DFT results

Calculations on Te-site As (As_Te) in beta-TeO₃ with r2SCAN with HSE06 band edges yield an acceptor level (−/0) above E_v of 1.18 eV and an acceptor level (−/0) below E_c of 1.75 eV.

Calculations on Pd₂YGe₂ in No. 139 with r²SCAN yield a plasma energy of 5.46 eV, an rms electron group velocity at E_F of 6.76 ×10⁵ m/s, a ρλ of 11.6 ×10⁻¹⁶ Ω m², a minimum plasma energy ħω_p of 4.63 eV, a largest intraband plasma frequency of 6.82 eV and a resistivity–mean free path product along the best axis of 7.85 ×10⁻¹⁶ Ω m².

With r2SCAN with HSE06 band edges, we obtain for O-site N (N_O) in C-type Dy₂O₃ a ZPL energy for electron capture by the 0 charge state of 3.08 eV, a reorganization energy for electron capture by the q = 0 defect of 1.08 eV, a ⟨ħω⟩ (e⁻ capture, initial q = 0) of 47 meV, a lower bound on the Huang–Rhys factor S for electron capture in charge state 0 of 23.1, a classical barrier for nonradiative electron capture in the 0 charge state of 0.92 eV and an emission maximum assuming radiative electron capture by a center of charge 0 of 2.00 eV.

With HSE06, we obtain for AlZnAuTi in No. 216 a lowest ω_opt(Γ) (< 0 if imaginary) of 100.3 cm^-1.

With r²SCAN, we obtain for Ni₆MnNb in No. 123 an electric field gradient V_zz at Nb of 0.53 ×10²¹ V/m², a η_Q(Nb) of 0.00, a magnitude of C_Q(Nb) of 4.10 MHz, a max. NQR freq. (Nb) of 0.683 MHz, an electric field gradient V_zz at Mn of 0.18 ×10²¹ V/m² and a η_Q(Mn) of 0.00.

Calculations on InCdTlCl₆ in No. 149 with PBEsol yield a theoretical E_g of 3.03 eV.

With vdW-DF3-opt2, we obtain for In₂Rb₂As₂O in No. 12 (remark: doubtful) a hole conductivity effective mass (directional harmonic mean) of 0.353 mₑ.

Calculations on ZrSn₄S₅Se₅ in No. 156 with rVV10 yield a theoretical E_g of 0.42 eV.

Calculations on normal spinel SnMg₂O₄ with PBEsol yield an atomic volume of 11.3 Å3/atom.

With r²SCAN, we obtain for PtSi(110)/Si₀.₅Ge₀.₅(111) interface with Se substituted for Ge or Si (1.25 × 10¹⁴ atoms per square centimeter) (remark: the Fermi level reaches a band edge; an idealized interface; this method failed its lab check) an electron barrier height of 0.58 eV and a p-type Schottky barrier height of 0.01 eV.

Calculations on SnPd in No. 63 with r²SCAN (remark: without LO-TO splitting) yield a highest Γ-point phonon frequency of 171 cm^-1.

With r²SCAN, we obtain for Na₂GeS₃ in No. 14 a maximum phonon frequency of 453 cm^-1, a frequency of the uppermost LO branch as q → 0 of 453 cm^-1, an average phonon frequency ⟨ω⟩ of 193 cm^-1, a Θ_D from the first moment of the phonon DOS of 371 K, a largest phonon band gap of 72 cm^-1 and a zero-point energy of 35.9 meV per atom.

With HSE06, we obtain for ordered Mg₀.₂Hg₀.₈S₀.₆Te₀.₄ in No. 119 a theoretical lowest direct bandgap of 0.665 eV.

With PBEsol, we obtain for Ge2SSe in P4/mmm a theoretical E_g of 0.00 eV. In experiments on Ge2SSe (alloy, Pnma), the band gap is 1.28 eV (optical absorption).

Calculations on Mg4Ga in Imma with r²SCAN yield a mean Mg Bader volume of 14.5 Å^3 and a mean Ga Bader volume of 45.9 Å^3.

With r²SCAN, we obtain for SnCdPb₂Te₄ in No. 99 a theoretical E_g of 0.00 eV.